Calculated properties

Within PBEsol+DMFT, HfNbRuZn (space group I4/mmm) is found to have an electronic heat capacity coefficient of 7.552 mJ/(mol K²).

Zr$_2$CuGa$_3$ (space group Cm) was studied in DFT (r2SCAN), where its ΔE$_{hull}$ equals 0.0 meV atom⁻¹, its cohesive energy of the solid equals 4.56 eV per atom, its density of states at the Fermi level equals 0.33 per eV per atom, its bare electronic specific heat coefficient γ equals 4.68 mJ/(mol K²) and its density equals 7.49 g/cm³.

Within PBEsol, quasi-harmonic to first order, at constant pressure, with the electrons' part, if any, B20 CoSi is found to have an isobaric heat capacity C$_p$ at room temperature (PBEsol) of 43.4 J/(mol K). Experimentally, CoSi (P213) has a heat capacity of 44.335 J/(mol K) (298.15 K).

Within PBEsol+DMFT, a (001)-oriented VIr$_2$ surface (space group I4$_1$/amd) (slab thickness = 17.3 Å) is found to have an electronic heat capacity coefficient of 12.285 mJ/(mol K²).

Rb$_2$Np$_2$S$_5$ (space group Cmce) was studied in r²SCAN+rVV10, where its ΔE$_{hull}$ equals 38 meV atom⁻¹, its cohesive energy of the solid equals 4.73 eV per atom, its density of states at the Fermi level equals 0.04 per eV per atom, its bare electronic specific heat coefficient γ equals 0.72 mJ/(mol K²), its density equals 5.78 g/cm³ and its ΔH$_f$ (incl. SOC) equals -1.733 eV per atom.

YMnS3 (space group Pnma) was studied in DFT (r2SCAN), where its constant-volume heat capacity (Cv, 50 K) equals 26.5 J/(mol K), its constant-volume heat capacity (Cv, 100 K) equals 67.0 J/(mol K), its constant-volume heat capacity (Cv, 200 K) equals 103.5 J/(mol K), its constant-volume heat capacity (Cv, 298 K) equals 114.0 J/(mol K), its constant-volume heat capacity (Cv, 600 K) equals 122.0 J/(mol K) and its constant-volume heat capacity (Cv, 1000 K) equals 123.5 J/(mol K).

Within PBEsol+DMFT, CoPd$_2$PtTe$_6$ (space group R-3) (P = 2 GPa) is found to have an electronic heat capacity coefficient of 11.81 mJ/(mol K²).

Bi$_2$Ir$_2$O$_7$ (space group Fd-3m) was studied in DFT (r2SCAN), where its ΔE$_{hull}$ equals 0.0 meV atom⁻¹, its cohesive energy of the solid equals 4.63 eV per atom, its density of states at the Fermi level equals 0.37 per eV per atom, its bare electronic specific heat coefficient γ equals 9.5 mJ/(mol K²), its density equals 11.01 g/cm³ and its ΔH$_f$ (incl. SOC) equals -1.048 eV per atom. As measured, it has a Sommerfeld coefficient of 15.9 mJ/(mol K²) (in zero field, from 0.05 to 4 K, from the heat capacity, on a single crystal).